Calculated properties

When Na₂NbO₆V (R3, rhombohedral) is calculated with r2SCAN, harmonic, at constant volume, the C_V(298 K) from r2SCAN harmonic phonons is 189 J/(mol K). When Rb (Im-3m) at ambient pressure is measured, the standard entropy is 76.78 J/(mol K) (298.15 K). When Rb (bcc, Im-3m) at ambient pressure is measured, the heat capacity is 31.06 J/(mol K) (298 K). When bcc Rb (P = 2 GPa) is calculated with GGA-PBEsol, the constant-pressure heat capacity at 300 K is 25.87 J/(mol K) and the 298.15 K entropy is 65.34 J/(mol K). When ClH₃K₄ (Pm3̄m, cubic) is calculated with PET-OMAD-S (machine-learned potential), the direction-averaged CLTE at 300 K is 13.91 ppm/K, the Grüneisen parameter at 300 K is 0.531, the constant-pressure heat capacity at 300 K is 170.88 J/(mol K) and the 298.15 K entropy is 256.56 J/(mol K). Experimentally, LaNiO3 (R-3c) has a Sommerfeld coefficient of 11.7 mJ/(mol K²) (on a single crystal). Experimentally, LaNiO3 (phase not stated) has a band gap of 0 eV (metallic, no gap). When cubic LaNiO₃ (double counting: following, kelvin: 300) is calculated with PBEsol+DMFT at 300 K, paramagnetic, the paramagnetic DMFT band gap is 0.0 eV, the DMFT mass enhancement is 2.8, the Sommerfeld constant per formula unit calculated within DMFT is 8.1 mJ/(mol K²), the largest long-lived local moment along one axis in paramagnetic DMFT is 0.3 μ_B and the highest DMFT-calculated instantaneous local moment along the quantization axis is 1.32 μ_B. We ran GGA-PBEsol on AgBaBi (P6₃/mmc, hexagonal) and found that its 298.15 K entropy is 155.25 J/(mol K). When delafossite CuLaO₂ (R3̄m, rhombohedral) is calculated with PBEsol, quasi-harmonic to first order, at constant pressure, the molar heat capacity C_p at 300 K using the PBEsol functional is 84.4 J/(mol K). When ThNi8BeSi4 (I4/mcm) is calculated with PBEsol, quasi-harmonic to first order, at constant pressure, with the electrons' part, if any, the molar heat capacity C_p at 300 K using the PBEsol functional is 318 J/(mol K). We ran a learned potential, harmonic, on a structure that the potential relaxed and DFT didn't on BaSrI4 (P-6) and found that its ω_upper/ω_lower of the lowest phonon gap (MLIP, 1 if none) is 1, its MLIP zero-point energy E_ZPE is 14.0 meV per atom and its harmonic lattice entropy at 298 K from ML force field phonons is 315.0 J/(mol K). When CuLa₂Ni₃P₄ (P4̄m2, tetragonal) is calculated with a learned potential, quasi-harmonic to first order, at constant pressure, on a structure that the potential relaxed and DFT didn't, the MLIP-predicted specific heat at constant pressure at 300 K is 234 J/(mol K). We ran PBEsol, harmonic on MgTiH4 (R-3m) and found that its ratio of upper to lower edge frequency of the lowest phonon band gap (PBEsol, 1 if no gap) is 2.08, its ZPE (PBEsol) is 154.6 meV per atom, its S_vib (298 K, PBEsol) is 55.2 J/(mol K) and its isochoric heat capacity at T = 298 K from harmonic lattice dynamics (DFT-PBEsol) is 60.0 J/(mol K). We ran r2SCAN, quasi-harmonic to first order, at constant pressure, with the electrons' part, if any on KO₆W₂ (P4/mmm, tetragonal) and found that its C_p(300 K) from r2SCAN is 173.7 J/(mol K). We ran GGA-PBEsol on LuO₈P₂Sc (I4̄m2, tetragonal) and found that its average electronic part of the relative permittivity is 3.631, its direction-averaged CLTE at 300 K is 5.110 ppm/K, its CTE perpendicular to c at 300 K is 4.772 ppm/K, its linear thermal expansivity along c at 300 K is 5.787 ppm/K, its Grüneisen parameter at 300 K is 0.946 and its constant-pressure heat capacity at 300 K is 200.2 J/(mol K). We ran PET-OMAD-S (machine-learned potential) on ScB2C2 (P4/mbm) and found that its wavenumber of the lowest-lying optical phonon at the Brillouin zone centre (negative if imaginary) is 167.6 cm⁻¹, its direction-averaged CLTE at 300 K is 6.414 ppm/K, its Grüneisen parameter at 300 K is 1.139, its constant-pressure heat capacity at 300 K is 71.95 J/(mol K) and its 298.15 K entropy is 59.30 J/(mol K). We ran PET-OMAD-S (machine-learned potential) on BaMg₂Si₂ (I4/mmm, tetragonal) and found that its wavenumber of the lowest-lying optical phonon at the Brillouin zone centre (negative if imaginary) is 119.8 cm⁻¹, its direction-averaged CLTE at 300 K is 14.91 ppm/K, its Grüneisen parameter at 300 K is 1.302, its constant-pressure heat capacity at 300 K is 117.30 J/(mol K) and its 298.15 K entropy is 154.45 J/(mol K). We ran a learned potential, harmonic, at constant volume, on a structure that the potential relaxed and DFT didn't on Li6B3Sb (C2/m) and found that its constant-volume heat capacity C_V at 298 K (MLIP, harmonic approximation) is 194 J/(mol K). When BeS₂Zn (P3m1, trigonal) is calculated with PET-OMAD-S (machine-learned potential), the wavenumber of the lowest-lying optical phonon at the Brillouin zone centre (negative if imaginary) is 110.5 cm⁻¹, the direction-averaged CLTE at 300 K is 5.932 ppm/K, the CTE perpendicular to c at 300 K is 5.845 ppm/K, the linear thermal expansivity along c at 300 K is 6.106 ppm/K, the Grüneisen parameter at 300 K is 0.729 and the constant-pressure heat capacity at 300 K is 82.80 J/(mol K). In experiments on FRb (Fm-3m), the linear thermal expansion coefficient is 27 10⁻⁶/K (rock-salt), the Grüneisen parameter is 1.37 (NaCl structure, 298 K, thermal expansion data), the heat capacity is 50.5 J/(mol K) (B1, 298.15 K) and the standard entropy is 18 cal/(mol K) (298 K). When rock-salt FRb (Fm3̄m, cubic) is calculated with GGA-PBEsol, the direction-averaged CLTE at 300 K is 33.85 ppm/K, the Grüneisen parameter at 300 K is 1.656, the constant-pressure heat capacity at 300 K is 50.52 J/(mol K) and the 298.15 K entropy is 80.46 J/(mol K). When F₆HgNi (R3̄, rhombohedral) (temperature: 300) is calculated with self-consistent phonons (a learned potential corrected by PBEsol, on DFT's structure as the potential relaxed it when warm), the SCPH phonon entropy at 300 K using a machine-learned potential corrected to PBEsol is 210.4 J/(mol K) and the onset temperature of dynamic stability by SCPH using a PBEsol-corrected machine-learning potential is 0.0 K. We ran PET-OMAD, by thermodynamic integration on CuSn₃Zr₅ (P6₃/mcm, hexagonal) and found that its uMLIP-predicted melting point is 2057 K, its heat of fusion by a universal potential is 323.1 kJ/mol and its volume change on melting (universal potential) is 6.2 %. When half-Heusler RhSbTi is calculated with PET-OMAD-S (machine-learned potential), the wavenumber of the lowest-lying optical phonon at the Brillouin zone centre (negative if imaginary) is 205.0 cm⁻¹, the direction-averaged CLTE at 300 K is 8.812 ppm/K, the Grüneisen parameter at 300 K is 1.770, the constant-pressure heat capacity at 300 K is 70.92 J/(mol K) and the 298.15 K entropy is 93.87 J/(mol K). We ran GGA-PBEsol on ordered AlP₀.₇₅Sb₀.₂₅ (R3m, rhombohedral) and found that its wavenumber of the lowest-lying optical phonon at the Brillouin zone centre (negative if imaginary) is 51.77 cm⁻¹, its direction-averaged CLTE at 300 K is 0.582 ppm/K, its Grüneisen parameter at 300 K is 0.082, its constant-pressure heat capacity at 300 K is 42.76 J/(mol K) and its 298.15 K entropy is 52.20 J/(mol K). We ran PBEsol, harmonic on Au₂SnY₂ (P4₂/mnm, tetragonal) and found that its ratio of upper to lower edge frequency of the lowest phonon band gap (PBEsol, 1 if no gap) is 1, its ZPE (PBEsol) is 19.4 meV per atom and its S_vib (298 K, PBEsol) is 224.0 J/(mol K). When ordered Ge₀.₅Si₀.₅ (P6₃mc, hexagonal) (temperature: 300) is calculated with self-consistent phonons (a learned potential corrected by r2SCAN, on DFT's structure as the potential relaxed it when warm), the vibrational entropy at 300 K by SCPH in a potential corrected to r2SCAN is 24.9 J/(mol K), the temperature above which the structure is dynamically stable by SCPH with a machine-learning potential corrected to r2SCAN is 0.0 K and the anharmonicity measure σ^A at 300 K without zero-point motion (SCPH, r2SCAN-corrected potential) is 0.14. We ran GGA-PBEsol on Hf2TaC3 (P-3m1) and found that its 298.15 K entropy is 118.56 J/(mol K).